Laboratory data

- Sm2SrAl2O7 (Ruddlesden-Popper n=2, I4/mmm, Z = 2): volume of the conventional unit cell (experimental) 274.4 Å³
- La(MnGe)2 (I4/mmm, Z = 2, single crystal, X-ray diffraction): volume of the conventional unit cell (experimental) 192.2 Å³
- Ba (bcc, Im-3m, 2 atoms per cell, 299 K): volume of the conventional unit cell (experimental) 126 Å³
- CeRh2 (MgCu2 type, Fd-3m, 24 atoms per cell, from Rh-rich alloy): volume of the conventional unit cell (experimental) 427.6 Å³
- C20H14Cl6Hg3N4 (P-1, Z = 1, 293 K, diffraction): volume of the conventional unit cell (experimental) 650.4 Å³
- Si3N4 (β, P63/m, 14 atoms per cell): volume of the conventional unit cell (experimental) 145.5 Å³
- BePd (Pm-3m, Z = 1, diffraction): volume of the conventional unit cell (experimental) 22.26 Å³
- CdLu (CsCl type, Pm-3m, Z = 1, 298 K): volume of the conventional unit cell (experimental) 48.23 Å³
- RbSm2CuSe4 (Cmcm, Z = 4, diffraction): volume of the conventional unit cell (experimental) 864.3 Å³
- WNi4 (D1a, I4/m, Z = 2): volume of the conventional unit cell (experimental) 117.3 Å³
- BiAsO4 (I41/a, Z = 4, diffraction): volume of the conventional unit cell (experimental) 301.9 Å³
- TiAlNi2 (Fm-3m, 16 atoms per cell): volume of the conventional unit cell (experimental) 202.3 Å³